Simulation summary

Calculations on AuPt5Si [No. 123] with r²SCAN (remark: metallic, and in good metals electrons carry most of the heat) yield a B/G of 3.93, a longitudinal elastic wave velocity (v_l) of 4.10 km s⁻¹, a shear sound velocity of 1.79 km s⁻¹, an average speed of sound of 2.02 km s⁻¹, a Debye temperature (Θ_D) of 240 K and a κ_ph,min of 0.68 W/mK. Calculations on CoPdRhTa [No. 47] with r²SCAN (remark: metallic, and in good metals electrons carry most of the heat) yield a B/G of 1.92, a longitudinal elastic wave velocity (v_l) of 5.48 km s⁻¹, a shear sound velocity of 3.04 km s⁻¹, an average speed of sound of 3.38 km s⁻¹, a Debye temperature (Θ_D) of 418 K and a κ_ph,min of 1.1 W/mK. Calculations on Br5CdCs3 [No. 140] with r²SCAN+rVV10 yield a B/G of 1.79, a longitudinal elastic wave velocity (v_l) of 2.35 km s⁻¹, a shear sound velocity of 1.33 km s⁻¹, an average speed of sound of 1.48 km s⁻¹, a Debye temperature (Θ_D) of 130 K and a κ_ph,min of 0.24 W/mK. With r²SCAN, we obtain for CoNiZr [No. 74] (remark: metallic, and in good metals electrons carry most of the heat) a B/G of 2.34, a longitudinal elastic wave velocity (v_l) of 5.57 km s⁻¹, a shear sound velocity of 2.91 km s⁻¹, an average speed of sound of 3.25 km s⁻¹, a Debye temperature (Θ_D) of 403 K and a κ_ph,min of 1.1 W/mK. Calculations on Pb2Pd [No. 140] with r²SCAN (remark: metallic, and in good metals electrons carry most of the heat) yield a B/G of 3.81, a longitudinal elastic wave velocity (v_l) of 2.87 km s⁻¹, a shear sound velocity of 1.27 km s⁻¹, an average speed of sound of 1.43 km s⁻¹, a Debye temperature (Θ_D) of 148 K and a κ_ph,min of 0.36 W/mK. Measurements on it find a Debye temperature of 152 K (calorimetric, low-temperature specific heat). Calculations on GeNiZn [No. 139] with r²SCAN (remark: metallic, and in good metals electrons carry most of the heat) yield a B/G of 2.57, a longitudinal elastic wave velocity (v_l) of 4.97 km s⁻¹, a shear sound velocity of 2.52 km s⁻¹, an average speed of sound of 2.82 km s⁻¹, a Debye temperature (Θ_D) of 343 K and a κ_ph,min of 0.93 W/mK. Calculations on vacancy-ordered double perovskite Cs2TeCl6 [Fm-3m] with r²SCAN+rVV10 yield a B/G of 1.79, a longitudinal elastic wave velocity (v_l) of 2.76 km s⁻¹, a shear sound velocity of 1.56 km s⁻¹, an average speed of sound of 1.74 km s⁻¹, a Debye temperature (Θ_D) of 165 K and a κ_ph,min of 0.33 W/mK. Calculations on Al2PdPt [No. 4] with r²SCAN (remark: metallic, and in good metals electrons carry most of the heat) yield a B/G of 2.28, a longitudinal elastic wave velocity (v_l) of 5.36 km s⁻¹, a shear sound velocity of 2.82 km s⁻¹, an average speed of sound of 3.15 km s⁻¹, a Debye temperature (Θ_D) of 386 K and a κ_ph,min of 1.0 W/mK. With r²SCAN+rVV10, we obtain for IrPd2Te6 [No. 162] (remark: metallic, and in good metals electrons carry most of the heat) a B/G of 2.11, a longitudinal elastic wave velocity (v_l) of 3.41 km s⁻¹, a shear sound velocity of 1.84 km s⁻¹, an average speed of sound of 2.05 km s⁻¹, a Debye temperature (Θ_D) of 211 K and a κ_ph,min of 0.47 W/mK. Calculations on Fe7MnO24Sr8 [No. 221] with r²SCAN+U (remark: metallic, and in good metals electrons carry most of the heat) yield a B/G of 1.59, a longitudinal elastic wave velocity (v_l) of 7.34 km s⁻¹, a shear sound velocity of 4.30 km s⁻¹, an average speed of sound of 4.76 km s⁻¹, a Debye temperature (Θ_D) of 631 K and a κ_ph,min of 1.8 W/mK. With r²SCAN+U, we obtain for K2CrOF5 [Cmcm] a B/G of 2.24, a longitudinal elastic wave velocity (v_l) of 3.51 km s⁻¹, a shear sound velocity of 1.86 km s⁻¹, an average speed of sound of 2.08 km s⁻¹, a Debye temperature (Θ_D) of 251 K and a κ_ph,min of 0.66 W/mK. With r²SCAN+rVV10, we obtain for C10H10F2O4S2 [No. 2] a B/G of 1.89, a longitudinal elastic wave velocity (v_l) of 3.59 km s⁻¹, a shear sound velocity of 2.00 km s⁻¹, an average speed of sound of 2.23 km s⁻¹, a Debye temperature (Θ_D) of 310 K and a κ_ph,min of 0.92 W/mK.